Simulation summary

Compound, Space group, Case, Functional, Remark, Result, lab value
Ti2CN, P4/mmm, -, r²SCAN, -, mean Bader charge (Ti) 1.83 e; mean Bader charge (C) -1.88 e; mean Bader charge (N) -1.78 e, -
MgCdSe2, P-4m2, temperature: 300, r²SCAN, -, lattice thermal conductivity along c at 300 K by the Boltzmann equation in r2SCAN 6.66 W/(m K), -
ZnGa3, I4/mmm, -, SevenNet-0 (machine-learned potential), -, formation energy 0.05 eV per atom, -
GeTaO4, Imma, -, r²SCAN, -, volume 14.5 Å³ per atom, -
(C12H14N2)Cl2, P-1, -, r2SCAN+rVV10 shifted to the HSE06 gap, -, refractive index at 589 nm (at 52° from a) 1.60; refractive index at 589 nm (at 38° from a) 1.93; refractive index at 589 nm (at 39° from c) 2.11, -
Mg(HSO4)2·H2O, P21/c, -, HSE, -, calculated least direct gap 8.08 eV; calculated band gap with spin-orbit coupling 8.07 eV, -
Na4Np3PuS8, R-3m, -, r²SCAN, -, nearest neighbours (Np–S) 2.82 Å; nearest neighbours (Pu–S) 2.82 Å; nearest neighbours (Na–S) 2.95 Å, -
bixbyite In2O3, -, -, HSE, -, formation energy -1.65 eV per atom, formation enthalpy -930.9 kJ/mol (298 K)
Ca3PtAl3Sn2, -, "thin (10-10)-oriented layer, about 12 Å thick (on the ordered crystal's own axes)", HSE, -, work function 3.35 eV, -
NaRhZrO4, Imma, Rh on Zr's site, r2SCAN with HSE06 band edges, "further charges may be stable; Its formation energy is below zero at every Fermi level, so either the crystal takes up this defect in bulk, or a competing phase that would limit it isn't listed", transition level above valence band (-1/-2) 2.42 eV; transition level below conduction band (-1/-2) 0.66 eV, -
Hf3SnO8, Pmmm, (100) surface, r²SCAN, -, surface energy 1.35 J/m², -
(001)-oriented Zr2CuSb3 surface, P-4m2, -, r²SCAN, "on (001), N next to Zr, H to Sb", barrier to splitting adsorbed NH3 in r2SCAN 1.74 eV; barrier to splitting gaseous NH3 in r2SCAN 1.07 eV; energy of NH3's fragments side by side in r2SCAN 0.53 eV; transition-state energy for splitting NH3 in r2SCAN 1.068 eV, -
NbVW2S8, Pmm2, -, r2SCAN+rVV10, -, volume 18.3 Å³ per atom, -
Ti3Nb3Pt2, R32, -, r²SCAN, -, interband ε2 (0.5 eV) 84; interband ε2 (0.75 eV) 57; interband ε2 (1 eV) 57; interband ε2 (1.25 eV) 59; interband ε2 (1.5 eV) 50; interband ε2 (2 eV) 38, -
BaCuSnGe2, I4mm, -, AM05, -, volume 22.6 Å³ per atom, -
Mn3B2, P4/mbm, -, GGA-PBEsol, -, current weighted mean free path at 300 K 3.2 nm; currents spin polarisation towards the majority -55 %, -
beta-PdCl2, R-3, -, r2SCAN+rVV10, -, electron density of states mass 1.9 m_e; effective density of conduction states at 300 K 6.4e+19 per cm³; distance to the next conduction band 0.18 eV; hole mass 9.7 m_e; hole density of states mass 17 m_e; effective density of valence states at 300 K 1.7e+21 per cm³, -
(10-10)-oriented Ti3Ni3Ge2Si surface, P-62m, 16.0 Å film, HSE, -, work function 3.65 eV, -
cubic inverse Heusler Mn2RhSn, F-43m, -, r²SCAN, elastically unstable, elastic constant (C11) 124 GPa; elastic constant (C12) 130 GPa; elastic constant (C44) 89.1 GPa, -
LiFeO2, P2/c, -, r2SCANh, -, magnetic moment 0.00 μB per atom, -
Cu2HgSnS4, Aem2, -, PET-OMat-S (machine-learned potential), -, volume 22.2 Å³ per atom, -
CaNi2Ga3, Cmcm, -, r²SCAN, -, elastic constant (C44) 63.7 GPa; elastic constant (C55) 49.5 GPa; elastic constant (C66) 36.1 GPa, -
rhombohedral Se, R-3, at 6 GPa, PET-MAD-S 1.6+D3(BJ) (machine-learned potential), without LO-TO splitting, highest zone-center phonon 232 cm⁻¹, Se (P3221) at ambient pressure: highest zone-centre phonon 237 cm⁻¹ (Raman-active A1 mode)
Co7Al, Fm-3m, -, r²SCAN, -, density 8.23 g/cm³; cohesive energy 4.63 eV/atom; states at Fermi level 0.71 per eV per atom, -